AlTaO4 (C2/m): calculated and measured properties

Heat capacity at 300 K: calculated: a learned potential, quasi-harmonic to first order, at constant pressure, on a structure that the potential relaxed and DFT didn't 104.4 J/(K mol AlTaO4); r2SCAN, quasi-harmonic to first order, at constant pressure 105.6 J/(K mol AlTaO4); PET-OMAD, quasi-harmonic to first order, at constant pressure (on a structure that the potential relaxed and DFT didn't), by a learned potential 107.4 J/(K mol AlTaO4); r2SCAN, quasi-harmonic to first order, at constant pressure, with the electrons' part, if any 105.6 J/(K mol AlTaO4) | measured: 97.08 J/(mol K) (heat capacity, polycrystal, 273 K, DSC)
Volume: calculated: SevenNet-0 (machine-learned potential) 12.1 Å³/atom; PET-OMat-S (machine-learned potential) 12.09 Å³/atom; r2SCAN+rVV10 11.68 Å³/atom; WC 11.84 Å³/atom; PBEsol 11.8 Å³/atom; PET-OMat-S+D3(BJ) (machine-learned potential) 11.92 Å³/atom; r2SCANh 11.67 Å³/atom; r2SCAN 11.75 Å³/atom; LDA 11.5 Å³/atom; CHGNet 0.3.0 (machine-learned potential) 12.12 Å³/atom; PBE 12.09 Å³/atom; PET-OMAD-S+D3(BJ) (machine-learned potential) 11.65 Å³/atom; HSE06 11.72 Å³/atom; SevenNet-l3i5+D3(BJ) (machine-learned potential) 11.93 Å³/atom | measured: 11.73 Å³/atom (diffraction)
Lattice thermal conductivity at 300 K: calculated: Boltzmann equation in the hybrid HSE06, by the Boltzmann equation in HSE06 17.63 W/(m K); r2SCAN 17.37 W/(m K); Boltzmann equation in r2SCAN 17.8 W/(m K); PBEsol 16.48 W/(m K); PET-OMAD-S (machine-learned potential) 15.4 W/(m K) | measured: 3.9 W/(m K) (thermal conductivity, polycrystal, 94.5% dense, 298 K, laser flash with DSC heat capacity)